Simulation summary

TiWVC<sub>3</sub> (space group P3m1, trigonal), +0.5% biaxial strain in the (10-10) plane
functional: PET-OMAD-S (machine-learned potential)
lowest optical-branch frequency at the BZ center (negative for an imaginary mode): 99.84 1/cm

Ti2P (space group Pnma)
functional: r²SCAN
volume per atom: 15 Å³ per atom
experiment: Ti2P (P-62m): volume = 14.75 Å³/atom (diffraction)

CaSmCuO<sub>3</sub>Cl (space group P4/nmm, tetragonal), at 300 K
functional: r²SCAN
κ<sub>L</sub> along a: 4.4 W/m·K
lattice thermal conductivity along [010]: 4.4 W/m·K
κ<sub>L</sub> along c: 0.79 W/m·K

CsClF2 (space group R-3m), wavelength: 193
functional: HSE06 with independent particles
independent-particle optical dielectric constant from the HSE06 band structure: 2.68
Abbe number from the HSE06 band structure: 43.5

Ta<sub>2</sub>NbRu<sub>6</sub>Pt<sub>3</sub> (space group C2/m, monoclinic), at 2 GPa
functional: LDA
density of states within about 0.4 eV of the Fermi energy: 0.741 states/eV per atom

Pt4Cu3B3 (space group I-43d)
functional: r²SCAN
remark: metallic, and in good metals electrons carry most of the heat
bulk modulus divided by modulus of rigidity: 5.06
longitudinal elastic wave velocity (v<sub>l</sub>): 4.46 km/s
transverse elastic wave velocity v<sub>t</sub>: 1.77 km/s
average acoustic velocity: 2.00 km/s
Debye temperature: 262 K
lower limit of lattice thermal conductivity: 0.86 W/m·K

InGaS3 (space group Cmc21), Ga vacancy
functional: r2SCAN+rVV10 with HSE06 band edges
remark: further charges may be stable
ε(3+/+) − E<sub>v</sub>: 0.70 eV
E<sub>c</sub> − ε(3+/+): 2.07 eV
ε(+/-) − E<sub>v</sub>: 1.58 eV
E<sub>c</sub> − ε(+/-): 1.19 eV

Y<sub>2</sub>CoAl<sub>8</sub> (space group P4/mmm, tetragonal)
functional: r²SCAN
interband ε<sub>2</sub> at 0.5 eV: 26
interband ε<sub>2</sub> at 0.75 eV: 21
interband ε<sub>2</sub> at 1 eV: 28
interband ε<sub>2</sub> at 1.25 eV: 27
interband ε<sub>2</sub> at 1.5 eV: 24
interband ε<sub>2</sub> at 2 eV: 25

Ca2Pt7Al12 (space group P-6)
functional: r²SCAN
DOS(E<sub>F</sub>) (with SOC): 0.33 per eV per atom
cohesive energy per atom with spin-orbit coupling (SOC): 4.97 eV per atom

Sr<sub>2</sub>Zr<sub>7</sub>O<sub>16</sub> (space group R-3, rhombohedral), nitrogen-on-oxygen substitution (NO), site 6c at 0 0 0.43
functional: r2SCAN with HSE06 band edges
remark: further charges may be stable
ε(3+/2+) − E<sub>v</sub>: 1.48 eV
E<sub>c</sub> − ε(3+/2+): 4.19 eV
ε(2+/+) − E<sub>v</sub>: 1.68 eV
E<sub>c</sub> − ε(2+/+): 3.99 eV
ε(+/-) − E<sub>v</sub>: 2.06 eV
E<sub>c</sub> − ε(+/-): 3.61 eV

Cu<sub>3</sub>CdCl<sub>8</sub> (space group C2/m, monoclinic)
functional: HSE06
largest sphere-integrated Cu moment magnitude: 0.67 μB
largest sphere-integrated Cl moment magnitude: 0.14 μB

TaPt4S7Se3 (space group P3m1), +2.25% shear strain between [1-100] and [0001]
functional: rev-vdW-DF2
computed energy gap: 0.0 eV

MoPt<sub>2</sub>Cu (space group P4/mmm, tetragonal)
functional: PBEsol
θ<sub>D</sub> from the mean sound velocity: 378.2 K

Y5Pd2Sb (space group I4/mcm)
functional: r²SCAN
plasma frequency: 1.89 eV
root-mean-square Fermi velocity: 2.42 ×10⁵ m/s
ρλ: 35.7 ×10⁻¹⁶ Ω m²
plasma frequency along the direction where it is lowest: 1.83 eV
maximum plasma frequency: 2.00 eV
ρλ product along the best axis: 33.2 ×10⁻¹⁶ Ω m²

Fe2Ir2Co2GaSi (space group P-4m2)
functional: LDA
remark: without LO-TO splitting
highest optical phonon frequency at Γ: 334 1/cm

BaV<sub>3</sub>O<sub>8</sub> (space group P2<sub>1</sub>/m, monoclinic), at 300 K
functional: r2SCAN+U
median speed of heat-carrying phonons along the highest-κ direction: 1.9 km/s

As (space group C2/m, monoclinic)
functional: LDA
density of states within about 0.4 eV of the Fermi energy: 0.117 states/eV per atom
highest Γ-point phonon frequency of the simulation cell: 234.9 1/cm

CuGaF<sub>6</sub> (space group C2/m, monoclinic)
functional: r2SCAN+rVV10
conduction-band effective mass along a: 6.0 mₑ

Be<sub>2</sub>TeO (space group Cmmm, orthorhombic)
functional: evGW0@r2SCAN
optical transition energy (median): 7.408 eV

La<sub>3</sub>YO<sub>6</sub> (space group P-3m1, trigonal)
functional: HSE06
computed minimum vertical gap between the valence and conduction bands: 5.08 eV
bandgap calculated with spin–orbit coupling (SOC): 4.97 eV

Mg<sub>4</sub>NiCu (space group I422, tetragonal)
functional: PBEsol
stiffness matrix element C44: 33.55 GPa
ν (Hill average): 0.304
v<sub>L</sub> (polycrystal): 5.364 km/s
transverse acoustic velocity v<sub>T</sub> in polycrystalline form: 2.844 km/s
θ<sub>D</sub> from the mean sound velocity: 367.0 K

Ba<sub>2</sub>RhN (space group I-42d, tetragonal)
functional: r2SCAN+rVV10
barium 5p occupation number per atom: 6.0
barium 5p band centre (filled states only, Fermi level at zero): -13.93 eV
rhodium 4d occupation number per atom: 8.1
rhodium 4d band centre (filled states only, Fermi level at zero): -2.73 eV
nitrogen 2p occupation number per atom: 4.3
nitrogen 2p band centre (filled states only, Fermi level at zero): -3.98 eV

GaAl<sub>2</sub>N<sub>3</sub> (space group P-3m1, trigonal), at 4 GPa
functional: HSE06
computed E<sub>g</sub> (direct): 5.708 eV
experiment: GaAl2N3 (alloy, P63mc): band gap = 4.87 eV (film, optical transmittance and reflectance)

W3Co3N (space group Fd-3m)
functional: r²SCAN
bulk modulus under hydrostatic loading: 291 GPa

(Ag<sub>0.75</sub>Cu<sub>0.25</sub>)<sub>2</sub>CdSiS<sub>4</sub> (space group Pmn2<sub>1</sub>, orthorhombic), statistically disordered mixed crystal
functional: HSE06
computed energy gap: 2.2 eV

YBi2O4Cl (space group P4/mmm), at 300 K
functional: r²SCAN
median speed of heat-carrying phonons along the highest-κ direction: 2.1 km/s
median relaxation time of heat-carrying phonons along the highest-κ direction: 12 ps

film of NiSb<sub>2</sub>(101) (Pnnm) on ScPdSb(100) (F-43m)
functional: r2SCAN+rVV10
remark: this method failed a lab check: work of separation
separation work: 1.56 J m-2

CuZnSi (space group P6<sub>3</sub>/mmc, hexagonal)
functional: r²SCAN
E<sub>f</sub>: 0.3 eV per atom

LiSCN (space group Pnma, orthorhombic)
functional: r²SCAN
bulk modulus B: 23 GPa

Cu3GeSe4 (space group I-42m)
functional: r²SCAN
shear modulus G: 26.3 GPa
Young's modulus E: 70.3 GPa
Poisson ratio (ν): 0.34
volumetric mass density: 5.70 g/cm^3
bulk modulus under hydrostatic loading: 72.0 GPa
universal anisotropy: 0.93

FrTaBr<sub>6</sub> (space group C2/c, monoclinic)
functional: r2SCAN+rVV10
NN Ta–Br separation: 2.52 Å
NN Fr–Br separation: 3.76 Å

Al<sub>5</sub>Si<sub>4</sub>C<sub>4</sub>N<sub>5</sub> (space group P3m1, trigonal)
functional: HSE06
computed minimum vertical gap between the valence and conduction bands: 2.75 eV